Calculated properties

When La₃Cu₄Zn₄ intermetallic (space group Immm) is calculated with r²SCAN, the La 5d orbital occupancy per atom is 2.6, the centroid of the occupied La 5d PDOS (E_F = 0) is -2.10 eV, the La 4f orbital occupancy per atom is 0.2, the centroid of the occupied La 4f PDOS (E_F = 0) is -1.54 eV, the Cu 3d orbital occupancy per atom is 9.7 and the centroid of the occupied Cu 3d PDOS (E_F = 0) is -3.22 eV.

We ran r²SCAN on RhPt₃Al₄ intermetallic (space group R3) and found that its elastic modulus c15 is -0.1 GPa.

We ran HSE06 on Li on Zn's site next to N on O's site in InGaZnO4 (space group P2/m) (an ordered alloy) and found that its metastable trap level E_t − E_v (3+/2+) is 1.58 eV, its metastable trap depth E_c − E_t (3+/2+) is 1.40 eV, its metastable trap level E_t − E_v (2+/1+) is 0.95 eV, its metastable trap depth E_c − E_t (2+/1+) is 2.03 eV, its metastable trap level E_t − E_v (1+/0) is 1.57 eV and its metastable trap depth E_c − E_t (1+/0) is 1.42 eV.

When a neutral Se vacancy in Cd₂SSe (space group P3m1) is calculated with r2SCAN+rVV10, the net magnetic moment of the vacancy supercell relative to the pristine supercell is 0.00 Bohr magnetons.

When Zr₂PdGa₃ intermetallic (space group P6₃/mmc) is calculated with r²SCAN (remark: metallic, and in good metals electrons carry most of the heat), the Pugh's ductility index (B/G) is 1.88, the longitudinal speed of sound is 5.34 km s⁻¹, the transverse sound velocity is 2.98 km s⁻¹, the mean sound speed is 3.32 km s⁻¹, the Debye characteristic temperature is 384 K and the theoretical minimum κ_L is 0.95 W m-1 K-1.

We ran r²SCAN on β-ditantalum hydride (space group C222) and found that its ρλ along the worst axis is 9.91 ×10⁻¹⁶ Ω m².

We ran r²SCAN on Sc₆RuPd₅ intermetallic (space group Cmmm) and found that its wavelength of the dip in reflectivity is 400 nm and its dip reflectance is 29 %.

We ran r2SCAN+rVV10 on Rb2Te5 (space group C2/m) and found that its energy separation between the two highest valence bands is 0.87 eV.

When an O vacancy in strontium yttrium oxide (space group Pnma) (site 4c at 0.49 0.25 0.28, in the growth that favours it most) is calculated with r2SCAN with HSE06 band edges (remark: further charges may be stable), the defect formation energy E^f for a mid-gap Fermi level is -0.86 eV.

We ran GW (G₀W₀@r2SCAN) on Ag₂CdS₄Si (space group Pc) and found that its calculated band gap is 2.7 eV. As measured, Ag2CdS4Si (Pmn21) has a band gap of 2.56 eV (powder, diffuse reflectance).

We ran HSE06 on a (001)-oriented surface of strontium zinc chloride (SrZnCl₄) (space group I4₁/a) (7.1 Å film) and found that its calculated min. direct gap is 5.954 eV.

When Mo2Ti2S3Te5 (space group P3m1) is calculated with rVV10, the formation energy from the elements is -0.6 eV/atom.

We ran r2SCAN+rVV10 on rubidium platinum hydride (Rb₂PtH₂) (space group R-3m) and found that its Rb 4p orbital occupancy per atom is 6.0, its centroid of the occupied Rb 4p PDOS (E_VBM = 0) is -10.56 eV, its Pt 5d orbital occupancy per atom is 9.5, its centroid of the occupied Pt 5d PDOS (E_VBM = 0) is -0.27 eV, its H 1s orbital occupancy per atom is 1.4 and its centroid of the occupied H 1s PDOS (E_VBM = 0) is -2.51 eV.

We ran PBEsol on CsCl-type cobalt monosilicide (space group Pm-3m) (no spin) and found that its average volume per atom is 10 Å3/atom.

When a (0001) film of Fe₂Co₃ intermetallic (about 8 Å thick ({111} on the underlying cubic axes), with Pd for the outermost Co) is calculated with PBEsol, the magnetic moment per atom is 1.9 μB/atom.

We ran r2SCAN+U on hafnium tantalum vanadium oxide (HfTaVO₆) (space group P4₂nm) (at 300 K) and found that its frequency below which phonons contribute 50% of κ_L is 69 1/cm and its frequency below which phonons contribute 90% of κ_L is 192 1/cm.

We ran optB88-vdW on MgS₂SeTeZn₃ (space group Amm2) and found that its conduction-band effective mass is 0.12 m_0.

We ran PBEsol on francium calcium telluride (Fr₂CaTe₂) (space group Ibam) and found that its bulk modulus B_0 is 14 GPa.

When C₁₂H₁₁NO₃ (space group P-1) is calculated with r2SCAN+rVV10, the N 2p orbital occupancy per atom is 3.7 and the centroid of the occupied N 2p PDOS (E_VBM = 0) is -4.56 eV.

We ran r²SCAN on Fe2CoCu (space group P4/mmm) and found that its bulk modulus B_0 is 175 GPa.

We ran HSE06 on silver zinc gallium sulfide (AgZnGaS₃) (space group I-42d) (elements: metals) and found that its formation energy of the most stable exchange antisite pair is 0.16 eV.

When lead cadmium telluride (Pb₃CdTe₄) (space group Amm2) is calculated with rev-vdW-DF2, the formation energy from the elements is -0.3 eV/atom.

When HZO (space group Cmmm) is calculated with r2SCAN+rVV10, the calculated band gap is 4.2 eV.

When calcium cobalt copper nitride (Ca₂CoCuN) (space group P4/mmm) is calculated with r²SCAN, the absorption cross section per particle volume (C_abs/V) for a small sphere immersed in water, 400 to 700 nm is 22 μm²/μm³ and the absorption cross section per particle volume (C_abs/V) for a small sphere immersed in water, 700 to 1350 nm is 8.7 μm²/μm³.

When barium titanium oxide (Ba₂Ti₃O₈) (space group Pmmn) is calculated with an optimally tuned hybrid with spin-orbit coupling, the calculated band gap is 4.3 eV.

When thallium gallium telluride (space group I4/mcm) is calculated with r2SCAN+rVV10, the main component V_zz of the EFG tensor at Tl is 2.43 ×10²¹ V/m², the Tl-site field-gradient asymmetry parameter is 0.00, the main component V_zz of the EFG tensor at Ga is -0.67 ×10²¹ V/m², the Ga-site field-gradient asymmetry parameter is 0.00, the Ga quadrupolar coupling magnitude is 2.76 MHz and the max. NQR freq. (Ga) is 1.38 MHz.

We ran r²SCAN on a Na dopant on a Ca site in CaRhAl₅ intermetallic (space group P4/mmm) (1 in 4) and found that its ΔE_sub is 1.5 eV.

When barium magnesium zinc antimonide (Ba₂MgZnSb₄) (space group I-4m2) is calculated with r2SCAN+rVV10, the Im ε_inter at ħω = 3 eV is 14 and the Im ε_inter at ħω = 5 eV is 8.3.

When the 121Sb Mössbauer spectrum of titanium rhodium iridium antimonide (Ti₂RhIrSb₂) (space group Pm) is calculated with r²SCAN, the average isomer shift relative to InSb is 2.76 mm/s.

When boron monoselenide (space group Fmm2) is calculated with rVV10, the frequency of the lowest Γ-point optical mode (negative values denote imaginary frequencies) is 117.7 1/cm.

We ran r²SCAN on the gadolinium cuprate (100) surface (space group Cmce) (terminated by half a plane of CuO₂, with Gd beneath) and found that its site-projected magnetic moment of the outermost Cu atoms is 0.42 Bohr magnetons and its site-projected magnetic moment of the outermost Gd atoms is 6.83 Bohr magnetons.

We ran r2SCAN + SOC on holes in Cu4TiSe4 (space group I-42m) (remark: The undoped crystal's own electrons and holes change the coefficient by 10 μV/K or more up to 10¹⁸ per cm³ at 900 K, and the second set's often at heavier doping and lower temperature too. Those values hang on the gap, and on giving electrons and holes the same relaxation time. r2SCAN usually makes a gap too narrow. HSE06 gives these bands a gap of 2.05 eV) and found that its Seebeck coefficient at 600 K and a carrier concentration of 1e+18 cm⁻³ is 793 uV/K, its Seebeck coefficient at 600 K and a carrier concentration of 1e+19 cm⁻³ is 595 uV/K, its Seebeck coefficient at 600 K and a carrier concentration of 1e+20 cm⁻³ is 398 uV/K and its Seebeck coefficient at 600 K and a carrier concentration of 1e+21 cm⁻³ is 211 uV/K.